First-principles data

HSEsol predicts that rubidium silver platinum bromide (Rb2AgPtBr6) (I4/mmm, no. 139) has a volume of 30 Å³/atom. vdW-DF-cx gives potassium copper antimonide (K5CuSb2) (R-3m, no. 166) (biaxially strained by +1.2% in the (0001) plane) (remark: doubtful) a hole mass (harmonic mean over directions) of 1.081 m_e. WC gives Na2O (sodium oxide) (Fm-3m, no. 225) (under 10 GPa) a mean electron effective mass of 0.35 m_e. r²SCAN+rVV10 predicts that Rb2Au3Tl (Pmma) has a width of the hyperbolic range of photon energy of 0.00 eV, a chroma C* of 3, a lightness L* of 78, a redness a* of 1, a yellowness b* of 3 and a least plasma energy over polarisations of 1.54 eV. r2SCAN predicts that lithium magnesium technetium nitride (LiMg2TcN4) (Pnma, no. 62) has a formation energy of -0.7 eV/atom. r2SCAN gives Na (sodium) (P63/mmc, no. 194) a resistivity from phonons at 300 K (in the basal plane) of 2.829 μΩ cm, a resistivity from phonons at 300 K (along c) of 3.142 μΩ cm, an electron-phonon coupling constant λ of 0.167 and an electrons' mean free path at 300 K of 48.85 nm. In experiments on Na (Im-3m), the resistivity is 4.2 μΩ cm (273 K, printed as conductivity) and the electron–phonon coupling constant is 0.16 (recommended thermodynamic lambda). In experiments on Na (bcc, Im-3m), the resistivity is 4.7 μΩ cm (293 K). PET-OMAD-S (machine-learned potential) predicts that In4Sb3P (P-43m, no. 215) has a formation energy of -0.1 eV/atom. r2SCAN predicts that PtAlCu2 intermetallic (I-4m2, no. 119) has an elastic Debye temperature of 318.4 K. PBE gives BaGe (barium monogermanide) (Cmcm, no. 63) a volume of 34 Å³/atom. Measurements on it find a volume of 32.45 Å³/atom (diffraction). r2SCAN gives protactinium ruthenium arsenide (PaRuAs2) (P4/nmm, no. 129) a formation energy of -0.8 eV/atom. r2SCAN predicts that Ba2PCl (R-3m, no. 166) has a density of 3.98 g/cm³, an energy above competing phases of -53 meV/atom and a cohesive energy of 4.16 eV/atom. When it is measured, the density is 4.01 g/cm³ (anti-α-NaFeO2 type). r²SCAN+D4 gives Sb2Te (C2/c, no. 15) a calculated band gap of 0.0 eV. r2SCAN gives VF3 (vanadium(III) fluoride) (P6/mmm, no. 191) a density of 2.89 g/cm³. Measurements on VF3 (R-3c) find a density of 3.363 g/cm³ (292 K). PBE gives NbIn3 intermetallic (Fm-3m, no. 225) (remark: doubtful: the cell and its end members may not have kept one structure) an energy of mixing from Nb and In in the Im-3m structure of 536.7 meV/atom. r²SCAN+U predicts that iron vanadium oxide (FeVO3) (R32, no. 155) has a largest atomic moment of 3.92 μB, a magnetisation of 0.69 T and a lead of parallel spins over the best other order of -129 meV per magnetic atom. Measurements on FeVO3 (phase not stated) find a saturation moment per atom of 0.03 μB (4.2 K, at 11 kG, weak net moment, vibrating coil magnetometer). r2SCAN gives lonsdaleite silicon (biaxially strained by +1.5% in the (10-10) plane) an energy relative to the unstrained cell of 6.322 meV/atom and a mean in-plane stress, positive in tension of 3.286 GPa. PBE predicts that magnesium nickel oxide (MgNiO2) (R-3m, no. 166) has a largest spin moment on one atom of 1.551 μB. PBEsol gives a neutral Cu interstitial (Cu_i) in α-cesium bifluoride (32-atom supercell) a net spin moment of the cell of 1 μB and a largest spin moment on one atom of 0.482 μB. PBEsol predicts that B2Te5 (I4/m, no. 87) has a formation energy of 0.2 eV/atom. PBEsol predicts that gamma-titanium aluminide (P4/mmm, no. 123) has an elastic constant C13 of 91.57 GPa, an elastic constant C33 of 176.1 GPa, an elastic constant C44 of 120.5 GPa, a Drude plasma energy (mean over directions) of 4.913 eV, a Drude plasma energy (in the basal plane) of 5.076 eV and a Drude plasma energy (along c) of 4.572 eV. r2SCAN predicts that CsBa2NpO6 (Pc) (no spin) has a formation energy of -2.8 eV/atom. r²SCAN+D3(BJ) gives a neutral S self-interstitial (S_i) in Ga4TeSe2S (P3m1, no. 156) (32-atom supercell) a largest shift of a host atom of 1.349 Å. PBE0 predicts that elpasolite (dipotassium sodium hexafluoroaluminate) has a calculated band gap of 10.1 eV. r2SCAN predicts that Ca6IrHg3 intermetallic (Immm, no. 71) has a density of 6.06 g/cm³, a cohesive energy of 2.57 eV/atom and a states at Fermi level of 0.57 per eV per atom.